According to r2SCAN+U, rhombohedral MnNiO6Pb2 (R3, No. 146) has an E_f of -1.33 eV atom⁻¹.
According to DFT-r2SCAN, LiMn2Ni2P12 (Cm) (no spin) has an E_f of -0.37 eV atom⁻¹.
According to DFT-r2SCAN, rhombohedral O12UY6 (R-3, No. 148) has an E_f of -3.83 eV atom⁻¹.
According to r2SCAN+rVV10, Ag2ZnCl6 (C222) has an E_f of -0.84 eV atom⁻¹.
According to DFT-r2SCAN, triclinic BaMn2O6Sb (P1, No. 1) has an E_f of -2.05 eV atom⁻¹.
At the r2SCAN+rVV10 level, orthorhombic FTl (Cmcm, No. 63) shows an E_f of -1.87 eV atom⁻¹. In experiments on FTl (Pbcm), the formation enthalpy is -77.1 kcal/mol.
According to DFT-r2SCAN, rhombohedral ClMn (R-3m, No. 166) has an E_f of -1.05 eV atom⁻¹.
At the DFT-r2SCAN level, tetragonal CuTh2 (I4/mcm, No. 140) shows an E_f of -0.08 eV atom⁻¹.
According to DFT-r2SCAN, Lu2CoAl3 (P63/mmc) has an E_f of -0.51 eV atom⁻¹.
According to r2SCAN+rVV10, monoclinic GePdSe (P21/c, No. 14) has an E_f of -0.44 eV atom⁻¹.
At the DFT-PBEsol level, hexagonal CrSi2 shows an E_f of -0.47 eV atom⁻¹. Experiment gives it a formation enthalpy of -100.5 kJ/mol (hexagonal, 298 K).
At the SCAN level, wurtzite AlN (P63mc) shows an E_f of -1.71 eV atom⁻¹. Experimentally, it has a formation enthalpy of -318 kJ/mol (298.15 K).
At the DFT-r2SCAN level, monoclinic C2O10SY2 (C2, No. 5) shows an E_f of -2.35 eV atom⁻¹.
At the PBE+D3 level, hexagonal BP (P63/mmc, No. 194) shows an E_f of 0.71 eV atom⁻¹. In experiments on BP (F-43m), the formation enthalpy is -115 kJ/mol (from β-rhombohedral boron and white phosphorus, at 298 K, by fluorine combustion calorimetry).
At the DFT-r2SCAN level, Ba2MnFeO6 (R-3m) shows an E_f of -2.44 eV atom⁻¹.
According to r2SCAN+rVV10, trigonal BaBe2Sb2 (P-3m1, No. 164) has an E_f of -0.41 eV atom⁻¹.
At the DFT-r2SCAN level, triclinic CuMn3O8Zn2 (P-1, No. 2) shows an E_f of -1.76 eV atom⁻¹.
According to DFT-PBEsol, AuAg2Sb (P3m1) has an E_f of 0.13 eV atom⁻¹.
At the DFT-r2SCAN level, rhombohedral K2O6Sb2Zr (R-3m, No. 166) shows an E_f of -2.13 eV atom⁻¹.
At the r2SCAN+rVV10 level, orthorhombic Cs2GeI4 (Fmm2, No. 42) shows an E_f of -1.17 eV atom⁻¹.
According to r2SCAN+rVV10, trigonal CdCsO4P (P31c, No. 159) has an E_f of -2.22 eV atom⁻¹.
At the DFT-PBEsol level, CaCAs2 (R-3m) shows an E_f of 0.33 eV atom⁻¹.
At the DFT-r2SCAN level, LaCdGe (P63mc) shows an E_f of -0.64 eV atom⁻¹.
At the r2SCAN+SOC level, rhombohedral CHfNb (R3m, No. 160) (remark: doubtful: it includes the strain energy of another functional's geometry) shows an E_f of -0.65 eV atom⁻¹.